Simulation summary

linear response in PBEsol run on A15 SbTa3 finished: electron-phonon coupling constant = 0.33
PBEsol run on Ac3In (space group #221) finished: ΔHf = -0.22 eV atom⁻¹
PBE run on Gd2OS2 (space group #14) finished: magnetic moment = 0.00 μ_B/atom
r2SCAN run on F8HgLi2Zr (space group #82) finished: magnetic moment = 0.00 μ_B/atom
rev-vdW-DF2 run on Br2MoO2 (space group #42) finished: ΔHf = -1.36 eV atom⁻¹ [experiment: Br2MoO2 (phase not stated): formation enthalpy -150.4 kcal/mol (298 K)]
HSE06@PBE run on Ba2BeN2 (space group #139) finished: calculated Eg (direct) = 1.749 eV
PBEsol+DMFT at 600 K with a fixed double counting run on BCo3 (space group #62) finished: relative DMFT spectral weight of the magnetic ions at the poorer gap edge (taken as 0 for no gap or a gap set by a wide band) = 0.0 %, mean long-time local moment on cobalt in dynamical mean-field theory = 0.5 Bohr magnetons
r²SCAN+U run on LiNi3O4 (space group #139) finished: theoretical density = 5.87 g/cm^3, ΔE vs. competing phases = 39 meV/atom, electronic density of states at the Fermi level N(EF) = 0.19 per eV per atom
r2SCAN run on CrHO2Sr (space group #51) finished: magnetic moment = 0.00 μ_B/atom
PBEsol run on In3AlSb4 (space group P-43m) finished: K0 = 45 GPa
anisotropic Eliashberg theory in PBEsol run on H6Mg2Rh (space group #225) finished: anisotropic Eliashberg Tc = 70.4 K
PBE run on CoAlF6 (space group Fm-3m), no spin finished: theoretical density = 3.35 g/cm^3, atomization energy per atom = 4.47 eV atom⁻¹
HSE06 run on vacancy-ordered double perovskite Br6Cs2Te finished: calculated minimum direct energy gap = 2.81 eV
r2SCAN run on LiSc2CoC4 (space group Immm) finished: ΔHf = -0.27 eV atom⁻¹
LDA run on CaMg2C3N6 (space group C2/m) finished: orientationally averaged effective hole mass (harmonic average) = 1.030 m_0, E_mix (ref. CaCN2 and MgCN2, both R-3m) = 11.64 meV/atom
optB86b-vdW run on HO2Rh (space group #31) finished: theoretical density = 6.80 g/cm^3
r²SCAN+rVV10 run on BiCdClO2 (space group #63) finished: magnetic moment = 0.00 μ_B/atom
r2SCAN run on Hf2NiSi3W3 (space group #38) finished: magnetic moment = 0.00 μ_B/atom
PBE run on Au2Ge2Sr (space group #139) finished: theoretical density = 9.40 g/cm^3, ΔE vs. competing phases = -31 meV/atom, atomization energy per atom = 3.53 eV atom⁻¹, electronic density of states at the Fermi level N(EF) = 0.33 per eV per atom [experiment: density 9.89 g/cm³ (ThCr2Si2 type, X-ray density, X-ray diffraction)]
r2SCAN run on Os2Si2Th (space group #139) finished: transport spin polarisation Pt (negative for minority spin) = 0.0 %
LDA run on graphite (C) (space group P63/mmc), sheet, 1 layer finished: energy of cleavage = 0.17 J/m2
SCAN run on cubic perovskite F3KMg finished: minimum optical phonon frequency ω_min at the Γ point (imaginary modes negative) = 169.8 cm^-1
rSCAN run on O2Si (space group #20), -2% biaxial strain in the (001) plane finished: calculated Eg (direct) = 6.440 eV [experiment: unstrained O2Si (P42/mnm): optical gap 8.75 eV (single crystal, 290 K, optical absorption threshold)]
PBE+D3(BJ) run on Te4TiZr (space group #10), freestanding sheet, 2 layers finished: energy of cleavage = 0.63 J/m2